- tetragonal niobium oxide phosphate: r2SCAN static dielectric constant 11.1
- Fe3GaGe2 (space group No. 191): r2SCAN net magnetization 0.00 μB per atom
- tetragonal potassium azide: DD-r²SCANH calculated energy band gap 7.67 eV
- ErGa2 (space group P6/mmm): r2SCAN heat of formation -0.73 eV/atom
- AlNbO4 (aluminum orthoniobate) (space group No. 115): LDA (remark: doubtful) lowest optical phonon frequency at Γ (imaginary shown as negative) -51.33 cm⁻¹
- CrP3 (space group No. 62): r2SCAN ρ_calc 3.60 g cm⁻³, E_compound − E_competing phases 16 meV/atom, cohesive energy 3.75 eV/atom, DOS at EF 0.21 per eV per atom
- ScMoO4 (space group I41/a): r2SCAN calculated Eg^dir 0.31 eV
- BaSrMg4Sb4 (space group C2/m): r2SCAN (remark: doubtful: it includes the strain energy of another functional's geometry) heat of formation -0.94 eV/atom
- PrRhGe3 (space group No. 107): r2SCAN heat of formation -0.75 eV/atom
- La3AsS3 (space group No. 9): HSE06 calculated Eg^dir 1.73 eV
- ordered Hf0.5Zr0.25Ti0.25N (space group No. 119): PBEsol ρ_calc 10.35 g cm⁻³, average nearest-neighbor distance ⟨dNN⟩ 2.213 Å, lattice parameter a 4.460 Å, c-axis length 8.902 Å, mean distance d_avg of the 6 nearest atoms from the Ti site 2.224 Å
- Li2TeO3 (space group P21/c): r²SCAN+rVV10 electron effective mass m* 1.73 m₀
- BiF3 (bismuth(III) fluoride) (space group No. 176): r2SCAN cell volume per atom 15.1 Å^3/atom [measured: BiF3 (Fm-3m): volume = 12.10 Å³/atom (295 K, diffraction)]
- ScTi3H6 (space group No. 166): PBE cell volume per atom 8.9 Å^3/atom
- ZrSe2S (space group No. 11): a calculation of effective masses (r²SCAN on HSE06+D3's structure, without spin-orbit coupling) smallest principal value of the conduction-band effective mass tensor 0.11 m₀, largest principal value of the conduction-band effective mass tensor 4.58 m₀, electron density-of-states effective mass 0.94 m₀, energy of the next band above the CBM at the same k-point, relative to the CBM 0.40 eV, minimum energy separation to the next conduction band for states near the CBM 0.16 eV, ⟨mh*⟩ 1.15 m₀
- AgCdF4 (space group No. 12): r2SCAN cell volume per atom 13.4 Å^3/atom